Ca₄N₂HBr (#166) by rMS-RPBEl → formation energy -1.0 eV/atom
strontium magnesium hydride SrMgH₄ (#36) by DFT-r2SCAN → formation energy -0.5 eV/atom
V-Ta compound V₁₅Ta (#65) by PET-OMat-S (machine-learned potential) → formation energy 0.0 eV/atom
MnFe2Si (Pm-3m) by DFT-PBEsol (remark: not the ground state) → formation energy -0.3 eV/atom
Sc3MgSi (I4/mmm) by DFT-r2SCAN → formation energy -0.4 eV/atom
Bi31OsO32Se16 (P4mm) by DFT-r2SCAN → formation energy -1.0 eV/atom
orthorhombic lanthanum ferrite (#62) by DFT-r2SCAN → formation energy -2.8 eV/atom; vs expt.: formation enthalpy -1374 kJ/mol (298 K)
MoSi2-type Ti2Zn (I4/mmm) by r2SCAN+SOC → formation energy -0.2 eV/atom
In2Au4SbBi (Cmme) by DFT-HSE06 (remark: doubtful: it includes the strain energy of another functional's geometry) → formation energy 0.0 eV/atom
MgTiZnPt (F-43m) by OFR2 → formation energy -0.6 eV/atom
RbZnNpTe3 (Cmcm) by r2SCAN+rVV10 → formation energy -1.1 eV/atom
Hf-Sn compound Hf₁₀Sn₇ (#162) by DFT-r2SCAN → formation energy -0.4 eV/atom